Reported measurements

Task: give the experimental result for SiO2 (Cc, Z = 8, diffraction).
Answer: unit cell volume 354 Å³

Task: give the experimental result for Pt (fcc, Fm-3m, 4 atoms per cell).
Answer: unit cell volume 60 Å³

Task: give the experimental result for Na4MgC6S6N6 (P-31c, 46 atoms per cell, diffraction).
Answer: unit cell volume 904 Å³

Q: What unit cell volume has been measured for LiMn2O4 (spinel, Fd-3m, Z = 8)?
A: 560 Å³.

Q: What unit cell volume has been measured for MnTa2O6 (trirutile, P42/mnm, 18 atoms per cell)?
A: 212 Å³.

Q: What unit cell volume has been measured for Tb4Se3N2 (C2/m, Z = 2, diffraction)?
A: 414 Å³.

Task: give the experimental result for CsGaSe2O6 (C2/m, 80 atoms per cell, 173 K, diffraction).
Answer: unit cell volume 1320 Å³

Q: What unit cell volume has been measured for La6Ni6P17 (I-43m, 58 atoms per cell, 295 K, powder X-ray diffraction)?
A: 1050 Å³.

Task: give the experimental result for BP (sphalerite, F-43m, 8 atoms per cell, 298 K, low-temperature form).
Answer: unit cell volume 93 Å³

Task: give the experimental result for C5H10PO4N3 (P-1, 46 atoms per cell, 295 K, diffraction).
Answer: unit cell volume 434 Å³

Task: give the experimental result for Pr2B3Cl (P63/mmc, Z = 2, diffraction).
Answer: unit cell volume 202 Å³

Q: What unit cell volume has been measured for NaPH2O4 (P21/c, 64 atoms per cell, diffraction)?
A: 672 Å³.

Q: What unit cell volume has been measured for LuBrO (P4/nmm, 6 atoms per cell, 293 K, diffraction)?
A: 118 Å³.

Task: give the experimental result for EuSF (PbClF type, P4/nmm, Z = 2).
Answer: unit cell volume 101 Å³

Q: What unit cell volume has been measured for LiInMo2O8 (C2/c, Z = 4, diffraction)?
A: 544 Å³.

Task: give the experimental result for LaCo9Si4 (tetragonal LaFe9Si4-type, I4/mcm, 56 atoms per cell, single crystal, 300 K, single-crystal X-ray diffraction).
Answer: unit cell volume 710 Å³

Task: give the experimental result for Ru3Sn7 (Ir3Sn7 type (D8f), Im-3m, 40 atoms per cell).
Answer: unit cell volume 818 Å³

Task: give the experimental result for NiFe2O4 (inverse spinel, Fd-3m, Z = 8, quoted experimental value).
Answer: unit cell volume 580 Å³

Task: give the experimental result for TlHo3C (cubic antiperovskite, Pm-3m, Z = 1).
Answer: unit cell volume 114 Å³

Task: give the experimental result for LaZn (B2, Pm-3m, Z = 1).
Answer: unit cell volume 53 Å³

Q: What unit cell volume has been measured for KMnSb (P4/nmm, Z = 2, diffraction)?
A: 174 Å³.

Q: What unit cell volume has been measured for BaGd2PtO5 (P4/mbm, Z = 2, diffraction)?
A: 259 Å³.

Task: give the experimental result for K3B6ClO10 (R3m, hexagonal axes, 60 atoms per cell, 296 K, diffraction).
Answer: unit cell volume 779 Å³

Q: What unit cell volume has been measured for LaB2ClO4 (P-1, 16 atoms per cell, diffraction)?
A: 216 Å³.